DFT results

## L21 GaMn2V
BEEF-vdW results
magnetic moment per atom: 0.50 μB/atom
measured: saturation moment per atom = 0.45 μB (polycrystal, 5 K, SQUID VSM magnetisation)

## orthorhombic Co2Mn (Cmcm)
r2SCAN results
magnetic moment per atom: 2.35 μB/atom